Calculated properties

FK$_{3}$S (space group Pm$\bar{3}$m); SevenNet-l3i5 (machine-learned potential); formation energy from the elements: -1.68 eV atom⁻¹
RaCrP2O7 (space group P-1); r²SCAN+U; formation energy from the elements: -2.73 eV atom⁻¹
beta-N$_{4}$Si$_{3}$; DFT (r2SCAN); formation energy from the elements: -1.28 eV atom⁻¹; vs lab value: formation enthalpy -828 kJ/mol (powder, 298.15 K, fluorine combustion calorimetry)
GaInSe$_{2}$ (space group Pmn2$_{1}$); DFT-LDA; formation energy from the elements: -0.46 eV atom⁻¹
Ba$_{2}$S$_{2}$SiTe$_{2}$ (space group P2$_{1}$/m); r²SCAN+rVV10; formation energy from the elements: -1.63 eV atom⁻¹
HfTiAg2 (space group P4mm); r²SCAN+SOC; formation energy from the elements: -0.07 eV atom⁻¹
CrLi$_{4}$O$_{9}$P$_{2}$ (space group P$\bar{1}$); r²SCAN+U; formation energy from the elements: -2.49 eV atom⁻¹
Ge$_{2}$MgO$_{6}$Zn (space group C2/c); DFT (r2SCAN); formation energy from the elements: -2.05 eV atom⁻¹